Computed values

At the Boltzmann equation in PET-MAD, on a structure that the potential relaxed and DFT didn't level, ordered InAs0.2P0.8 in I-4m2 (temperature: 300) shows a ratio of coherences' conductivity κ_C to total lattice thermal conductivity at room temperature (Boltzmann equation, machine-learned force field) of 0.36 %, a fraction of the scattering of heat-carrying phonons arising from four-phonon (4ph) processes at room temperature in a Boltzmann transport calculation with a machine learning interatomic potential (MLIP) of 25.0 %, a Λ_50 at room temperature (phonon BTE, MLIP) of 637.0 nm, an a-axis lattice thermal conductivity at room temperature (BTE, machine-learned potential) of 37.44 W/(m K), a κ_lat along the b axis at room temperature from the phonon Boltzmann equation with a machine-learned potential of 37.44 W/(m K) and a lattice thermal conductivity along the c axis at room temperature (BTE, MLIP) of 24.58 W/(m K). At the Boltzmann equation in PET-MAD, on a structure that the potential relaxed and DFT didn't level, Ba2Sn3O8 in R-3m (temperature: 300) shows a ratio of coherences' conductivity κ_C to total lattice thermal conductivity at room temperature (Boltzmann equation, machine-learned force field) of 4.00 %, a fraction of the scattering of heat-carrying phonons arising from four-phonon (4ph) processes at room temperature in a Boltzmann transport calculation with a machine learning interatomic potential (MLIP) of 4.0 %, a Λ_50 at room temperature (phonon BTE, MLIP) of 45.8 nm, an a-axis lattice thermal conductivity at room temperature (BTE, machine-learned potential) of 9.13 W/(m K), a κ_lat along the b axis at room temperature from the phonon Boltzmann equation with a machine-learned potential of 9.13 W/(m K) and a lattice thermal conductivity along the c axis at room temperature (BTE, MLIP) of 6.46 W/(m K). At the Boltzmann equation in PET-MAD, on a structure that the potential relaxed and DFT didn't level, GeO2 in P3121 (temperature: 300) shows a ratio of coherences' conductivity κ_C to total lattice thermal conductivity at room temperature (Boltzmann equation, machine-learned force field) of 3.60 %, a fraction of the scattering of heat-carrying phonons arising from four-phonon (4ph) processes at room temperature in a Boltzmann transport calculation with a machine learning interatomic potential (MLIP) of 18.6 %, a Λ_50 at room temperature (phonon BTE, MLIP) of 30.3 nm, an a-axis lattice thermal conductivity at room temperature (BTE, machine-learned potential) of 4.91 W/(m K), a κ_lat along the b axis at room temperature from the phonon Boltzmann equation with a machine-learned potential of 4.91 W/(m K) and a lattice thermal conductivity along the c axis at room temperature (BTE, MLIP) of 10.39 W/(m K). Measurements on GeO2 (P42/mnm) find a thermal conductivity of 52.9 W/(m K) (film, 1100 nm, along c, 300 K, time-domain thermoreflectance). At the Boltzmann equation in PET-MAD, on a structure that the potential relaxed and DFT didn't level, CuGaTe2 (copper gallium telluride) in P-4m2 (temperature: 300) shows a ratio of coherences' conductivity κ_C to total lattice thermal conductivity at room temperature (Boltzmann equation, machine-learned force field) of 0.30 %, a fraction of the scattering of heat-carrying phonons arising from four-phonon (4ph) processes at room temperature in a Boltzmann transport calculation with a machine learning interatomic potential (MLIP) of 17.2 %, a Λ_50 at room temperature (phonon BTE, MLIP) of 177.1 nm, an a-axis lattice thermal conductivity at room temperature (BTE, machine-learned potential) of 15.44 W/(m K), a κ_lat along the b axis at room temperature from the phonon Boltzmann equation with a machine-learned potential of 15.44 W/(m K) and a lattice thermal conductivity along the c axis at room temperature (BTE, MLIP) of 13.63 W/(m K). Experiment gives CuGaTe2 (I-42d) a thermal conductivity of 7.4 W/(m K) (300 K). Experiment gives CuGaTe2 (chalcopyrite, I-42d) a thermal conductivity of 0.064 W/(cm K). At the Boltzmann equation in PET-MAD, on a structure that the potential relaxed and DFT didn't level, Au3ScO6 in C2/m (temperature: 300) shows a ratio of coherences' conductivity κ_C to total lattice thermal conductivity at room temperature (Boltzmann equation, machine-learned force field) of 7.47 %, a fraction of the scattering of heat-carrying phonons arising from four-phonon (4ph) processes at room temperature in a Boltzmann transport calculation with a machine learning interatomic potential (MLIP) of 20.3 %, a Λ_50 at room temperature (phonon BTE, MLIP) of 14.3 nm, an a-axis lattice thermal conductivity at room temperature (BTE, machine-learned potential) of 4.76 W/(m K), a κ_lat along the b axis at room temperature from the phonon Boltzmann equation with a machine-learned potential of 4.39 W/(m K) and a lattice thermal conductivity along the c axis at room temperature (BTE, MLIP) of 3.97 W/(m K). At the Boltzmann equation in PET-MAD, on a structure that the potential relaxed and DFT didn't level, SrTiPd2Sb2 in I-42d (temperature: 300) shows a ratio of coherences' conductivity κ_C to total lattice thermal conductivity at room temperature (Boltzmann equation, machine-learned force field) of 33.00 %, a fraction of the scattering of heat-carrying phonons arising from four-phonon (4ph) processes at room temperature in a Boltzmann transport calculation with a machine learning interatomic potential (MLIP) of 11.0 %, a Λ_50 at room temperature (phonon BTE, MLIP) of 4.4 nm, an a-axis lattice thermal conductivity at room temperature (BTE, machine-learned potential) of 0.62 W/(m K), a κ_lat along the b axis at room temperature from the phonon Boltzmann equation with a machine-learned potential of 0.62 W/(m K) and a lattice thermal conductivity along the c axis at room temperature (BTE, MLIP) of 0.75 W/(m K). At the Boltzmann equation in PET-MAD, on a structure that the potential relaxed and DFT didn't level, Lu5Y5Ni4Pt4Ag2Sn2Sb8 in I-4 (temperature: 300) shows a ratio of coherences' conductivity κ_C to total lattice thermal conductivity at room temperature (Boltzmann equation, machine-learned force field) of 16.00 %, a fraction of the scattering of heat-carrying phonons arising from four-phonon (4ph) processes at room temperature in a Boltzmann transport calculation with a machine learning interatomic potential (MLIP) of 3.0 %, a Λ_50 at room temperature (phonon BTE, MLIP) of 71.9 nm, an a-axis lattice thermal conductivity at room temperature (BTE, machine-learned potential) of 1.74 W/(m K), a κ_lat along the b axis at room temperature from the phonon Boltzmann equation with a machine-learned potential of 1.74 W/(m K) and a lattice thermal conductivity along the c axis at room temperature (BTE, MLIP) of 1.96 W/(m K).